CrPd12Ga3 (P4/mmm, tetragonal) by r2SCAN meta-GGA → E_form -0.38 eV per atom
D022 TaPd3 by rev-vdW-DF2 → cell volume per atom 15.2 Å³/atom; vs measured: volume 15.01 Å³/atom (diffraction)
In3Ga9Sn2 (Immm, orthorhombic) by r2SCAN meta-GGA → computed fundamental gap including spin–orbit effects 0.00 eV
Fr3MnO4 (Imm2) by r2SCAN+U+rVV10 → Mn-site Vzz 0.59 ×10²¹ V/m², manganese electric field gradient (EFG) asymmetry parameter 0.35, unsigned quadrupole coupling constant (QCC) of Mn 4.71 MHz, frequency of the uppermost Mn NQR line 1.38 MHz
HgAsP (R3m) by r2SCAN+rVV10 and r2SCAN → main Raman peak position 428 1/cm, percentage share of the strongest Raman line in the spectrum's area 46, absolute Raman efficiency of the dominant peak 11000 ×10⁻⁹ per cm per sr, spectrally integrated Raman efficiency (all bands) 23000 ×10⁻⁹ per cm per sr, mean ε∞ 13.36
WSSe/MoS2 vdW heterojunction by r2SCAN+rVV10 with HSE06 band edges (remark: this method failed a lab check: barrier for holes) → hole barrier from MoS2 into WSSe -0.980 eV
manganese phosphorus trisulfide (MnPS3) (C2/m, monoclinic) by PBE+U (remark: in its own antiferromagnetic order) → magnetization M 0.00 μ_B/atom
vanadyl phosphate (VO(PO4)) (P4/n, tetragonal), nitrogen-for-oxygen substitution, multiplicity 2, Wyckoff letter c, fractional position 0.25, 0.25, 0.75 by r2SCAN+rVV10 with HSE06 band edges → ZPL position for electron capture by a center of charge 0 1.88 eV
(110) double perovskite Ba2NiMoO6 surface (Fm-3m, cubic), 2 O termination above Ba2NiMoO2, from the bulk band edges by HSE06 hybrid DFT → surface IP 6.97 eV
HfIr3 contact on 3C-SiC(100) by r2SCAN with HSE06 band edges (remark: this method failed its lab check) → n-type Schottky barrier 0.52 eV, p-type Schottky barrier 1.70 eV
lanthanum oxide (La2O3) (C2/m, monoclinic), (30-2) face by r2SCAN meta-GGA → surface energy γ 0.62 J/m2
interface between Pd(111) and wurtzite-structured AlN(11−20) by r2SCAN+rVV10 → metal–substrate distance 2.00 Å
ScFeBC (P4/nmm) by DFT (PBEsol) → magnetization M 0.42 μ_B/atom
Y2IrPt3Si4 (P-4m2, tetragonal) by r2SCAN meta-GGA → L* 72, a* (CIELAB colour) 5, b* (CIELAB color) 0.00, C*ab 5
UNiP2 (P4/nmm, tetragonal), +1.5% equibiaxial strain in (001), other strain components zero by PBEsol+SOC → magnetization M 0.23 μ_B/atom
Sc2Pd2Al (Immm) by r2SCAN meta-GGA → hyperbolic window width 0.00 eV, average interband contribution to Im(ε) in the 800–2500 nm range 29